Formula; Space group; Case; Functional; Remark; Result; measured
BaSrLaBiO6; P-1; electrons; r2SCAN with spin–orbit coupling; -; maximum PF/τ at 300 K with a Seebeck coefficient of at least 100 μV/K in magnitude 7.2 ×10¹⁰ W/(m K² s); -
beta-SrAl₂O₄; P6₃; -; r2SCAN; -; V/N 13.7 Å3/atom; volume 13.96 Å³/atom (diffraction)
rhombohedral HgZn₆Te₇; R3m; -; PBEsol; -; theoretical E_gap 0.48 eV; -
tetragonal Ti₃Mn; P4/mmm; -; r2SCAN; -; "manganese electric field gradient (V_zz) 1.00 ×10²¹ V/m²; EFG asymmetry parameter η at the Mn site 0.00; abs(C_Q) for Mn 7.94 MHz; highest-frequency Mn NQR line 2.38 MHz"; -
trigonal CuIr₂O₆ (123̄1); P321; -; r2SCAN; -; surface energy per unit area 1.58 J/m²; -
BaAgAl6; P4/mmm; -; r2SCAN; -; "first-neighbor distance r(Al–Al) 2.65 Å; distance between the nearest silver and aluminum atoms 2.66 Å; distance between the nearest barium and aluminum atoms 3.47 Å"; -
tetragonal La₄Sb₃Bi; I4/mmm; substitutional Si impurity at the Sb site (site 2 of 2), 1/12 substitution; WC; doubtful: it includes the strain energy of another functional's geometry; substitutional energy 1.92 eV; -
monoclinic YAg₃In₂; C2/m; -; r2SCAN; -; "distance between the nearest silver and indium atoms 2.72 Å; distance between the nearest yttrium and silver atoms 3.21 Å"; -
CsCl-type CaPd; Pm3̄m; -; PBEsol; -; V/N 20.9 Å3/atom; -
monoclinic La₂GaN₃ (010); C2/c; terminated by 2 La over 2 N, from the bulk band edges; r2SCAN; -; CBM depth below vacuum 0.35 eV; -
CsLiSnF6; P312; -; MVS; -; electron effective mass m* 0.78 m_e; -
tetragonal TiW; P4/nmm; -; PET-OMAD-S (machine-learned potential); -; V/N 15.9 Å3/atom; -